Q: What does r2SCAN give for a neutral O vacancy in SmNbO4 (space group C2/c) (O-rich)?
A: The defect formation enthalpy ΔHf is 6.14 eV.

Q: What does evGW0@r²SCAN give for the (001) surface of BaCaPb (space group P4/nmm) (8.4 Å film)?
A: The computed minimum vertical band gap is 0.904 eV.

Task: estimate the r2SCAN result for melt-quenched amorphous Mo7B3 (remark: a learned potential made the glass).
Answer: mass density ρm 9.001 g/cm3, mean coordination number (MCN) 11.977, mean bond distance 2.649 Å and formation energy per atom (E_form) -0.008 eV/atom

Q: What does r2SCAN give for MnGe (space group No. 194)?
A: The Mn atomic magnetic moment μ(Mn) is 3.31 μB and the Ge atomic magnetic moment μ(Ge) is -0.23 μB.
As measured, MnGe (B20 cubic, P213) has an ordered moment of 1.83 μB (for Mn, 10 K, neutron powder diffraction).

Task: estimate the r²SCAN+rVV10 result for Hf5Si3(0001) (P6_3/mcm)/InSe(0001) (P6_3/mmc).
Answer: closest atomic contact across the interface 2.58 Å and dipole-induced potential shift at the interface -2.02 eV

Q: What does r2SCAN give for Ba4AgAu3 (space group No. 6)?
A: The elastic constant C46 is 0.4 GPa.

Q: What does PBEsol+DMFT at 600 K with a fixed double counting give for Mn3AlC (space group No. 221) (double counting: fixed, bands: pbesol, kelvin: 600)?
A: The relative DMFT spectral weight of the magnetic ions at the poorer gap edge (taken as 0 for no gap or a gap set by a wide band) is 0.00 %.

Q: What does LDA (VWN) give for UGeSe (space group No. 139)?
A: The net magnetization is 0.57 Bohr magnetons per atom.

Q: What does r2SCAN give for Sr2PdGa10 (space group I4/mmm)?
A: The interband imaginary permittivity ε″ at 0.5 eV is 58, the interband imaginary permittivity ε″ at 0.75 eV is 46, the interband imaginary permittivity ε″ at 1 eV is 36, the interband imaginary permittivity ε″ at 1.25 eV is 27, the interband imaginary permittivity ε″ at 1.5 eV is 19 and the interband imaginary permittivity ε″ at 2 eV is 22.

Q: What does HSE06 give for La2YO3 (space group No. 164)?
A: The lowest zone-centre optic mode frequency (negative when imaginary) is 104.7 cm⁻¹.

Q: What does r2SCAN give for Zr3CuO (space group Cmcm)?
A: The ρλ along the worst axis is 29.6 ×10⁻¹⁶ Ω m².

Task: estimate the r2SCAN result for Mg4Ag15Sn (space group P4/mmm).
Answer: atomic volume 17.7 Å³/atom

Task: estimate the r²SCAN+SOC result for B19 MoPt ((010) plane strained biaxially by -2.4%).
Answer: computed electronic band gap 0.00 eV

Task: estimate the r2SCAN result for TaPd7Pt4 (space group No. 2).
Answer: electric field gradient Vzz at Ta -13.8 ×10²¹ V/m², quadrupole asymmetry parameter for tantalum 0.80, absolute value of the nuclear quadrupole coupling constant of tantalum 1056 MHz and highest pure quadrupole resonance frequency of tantalum 211 MHz

Task: estimate the r2SCAN result for Sr2RhPd4Sb3 (space group No. 115).
Answer: bandwidth of hyperbolic dispersion 0.00 eV and mean ε2 over 800–2500 nm (interband only, no Drude term) 28

Q: What does r²SCAN+rVV10 give for La4SiBiSe2 (space group No. 10)?
A: The interband imaginary permittivity ε″ at 3 eV is 8.4 and the interband imaginary permittivity ε″ at 5 eV is 8.1.

Task: estimate the r²SCANh result for Zr2SiGeO8 (space group I-4m2).
Answer: computed minimum vertical band gap 6.417 eV

Task: estimate the HSEsol result for a sheet of ScPS4.
Answer: computed largest Eg near the Fermi energy 2.978 eV and computed electronic gap between occupied and empty levels 2.978 eV

Task: estimate the PBEsol result for LiNbRhTl (space group No. 216).
Answer: atomic volume 15.7 Å³/atom

Q: What does r2SCAN give for Y3RuAg2 (space group No. 123)?
A: The interband imaginary permittivity ε″ at 0.5 eV is 47, the interband imaginary permittivity ε″ at 0.75 eV is 31, the interband imaginary permittivity ε″ at 1 eV is 26, the interband imaginary permittivity ε″ at 1.25 eV is 19, the interband imaginary permittivity ε″ at 1.5 eV is 16 and the interband imaginary permittivity ε″ at 2 eV is 13.

Q: What does r2SCAN give for Sc5MgAg3 (space group No. 193)?
A: The net magnetization is 0.08 Bohr magnetons per atom.

Task: estimate the r2SCAN result for IrPd5 (space group No. 65).
Answer: R at λ = 450 nm 71 %, R at λ = 550 nm 75 %, R at λ = 633 nm 76 % and R at λ = 650 nm 77 %

Q: What does r2SCAN give for Cu8Al (space group No. 139)?
A: The 3d-projected electron count per Cu site in the occupied bands is 9.8, the occupied Cu 3d band centre relative to EF is -3.24 eV, the 3p-projected electron count per Al site in the occupied bands is 2.8 and the occupied Al 3p band centre relative to EF is -4.24 eV.

Task: estimate the PBEsol result for LiBiOSe (space group No. 129) ((001) plane strained biaxially by -1.5%) (remark: without LO-TO splitting).
Answer: highest Γ-point phonon frequency 475 cm⁻¹